Calculated properties

| Compound | Symmetry | Theory | Remark | Result | experiment |
|---|---|---|---|---|---|
| KNaRhCl6 | P312 | HSE06 | - | sizes of the largest moments within atomic spheres (Rh) 0.67 μB | - |
| FeAs2O7 | C2, #5 | HSE06 | - | sizes of the largest moments within atomic spheres (Fe) 3.58 μB | - |
| ZnFe2F6 | P2_1/c, #14 | HSE06 | - | sizes of the largest moments within atomic spheres (Fe) 3.45 μB | - |
| Sr3CrN3 | Cmcm, #63 | HSE06 | - | sizes of the largest moments within atomic spheres (Cr) 0.80 μB | - |
| HgZnCoF6 | P-31c, #163 | HSE06 | - | sizes of the largest moments within atomic spheres (Co) 2.66 μB | - |
| Mg14MnVO16 | P4/mmm, #123 | HSE06 | - | sizes of the largest moments within atomic spheres (Mn) 4.16 μB; sizes of the largest moments within atomic spheres (V) 2.20 μB | - |
| AgRh(PO4)2 | P-1, #2 | HSE06 | - | sizes of the largest moments within atomic spheres (Ag) 0.56 μB; sizes of the largest moments within atomic spheres (Rh) 0.55 μB | - |
| Ba2MnO4 | Pnma | HSE06 | - | sizes of the largest moments within atomic spheres (Mn) 2.31 μB | - |
| Cs2TlNi2F7 | I4/mmm, #139 | HSE06 | - | sizes of the largest moments within atomic spheres (Ni) 1.75 μB | - |
| ScMoO4 | Pbcn | HSE06 | - | sizes of the largest moments within atomic spheres (Mo) 0.52 μB | - |
| FeSnIrO6 | P-31c | HSE06 | - | sizes of the largest moments within atomic spheres (Fe) 4.10 μB; sizes of the largest moments within atomic spheres (Ir) 0.85 μB | - |
| AlCrMoO6 | P4_2nm, #102 | HSE06 | - | sizes of the largest moments within atomic spheres (Cr) 2.40 μB | - |
| KRu4O8 | I4/m, #87 | HSE06 | - | sizes of the largest moments within atomic spheres (Ru) 0.97 μB | - |
| Tl4WF6 | P4/mnc | HSE06 | - | sizes of the largest moments within atomic spheres (W) 1.46 μB | - |
| AgCdMnCl6 | P-31c | HSE06 | - | sizes of the largest moments within atomic spheres (Mn) 4.18 μB; sizes of the largest moments within atomic spheres (Ag) 0.17 μB | - |
| Cs2Fe2O(PO4)2 | P-1, #2 | HSE06 | - | sizes of the largest moments within atomic spheres (Fe) 3.74 μB | - |
| MnOF | Pm, #6 | HSE06 | - | sizes of the largest moments within atomic spheres (Mn) 3.60 μB; sizes of the largest moments within atomic spheres (O) 0.18 μB | - |
| La4Ir6O19 | I23, #197 | HSE06 | - | sizes of the largest moments within atomic spheres (Ir) 0.71 μB; sizes of the largest moments within atomic spheres (O) 0.13 μB | - |
| Ra3Fe2O6 | I4/mmm, #139 | HSE06 | - | sizes of the largest moments within atomic spheres (Fe) 3.77 μB; sizes of the largest moments within atomic spheres (O) 0.22 μB | - |
| Nd2NiO4 | I4/mmm | HSE06 | 4f moments left out | sizes of the largest moments within atomic spheres (Ni) 1.61 μB | Nd2NiO4 (low-temperature tetragonal (LTT) Ruddlesden-Popper, P42/ncm): ordered moment = 1.59 μB (powder, for Ni, 1.5 K, earlier experiment) |
| Ra2Cu2VF12 | P-1 | HSE06 | - | sizes of the largest moments within atomic spheres (Cu) 0.81 μB; sizes of the largest moments within atomic spheres (V) 0.77 μB | - |
| V2MoSiO6 | P1, #1 | HSE06 | - | sizes of the largest moments within atomic spheres (V) 2.06 μB; sizes of the largest moments within atomic spheres (Mo) 1.52 μB | - |
| CaCrP2O7 | P-1, #2 | HSE06 | - | sizes of the largest moments within atomic spheres (Cr) 3.12 μB | - |
| Cs3Rb3MnCl8 | R-3m, #166 | HSE06 | - | sizes of the largest moments within atomic spheres (Mn) 4.56 μB | - |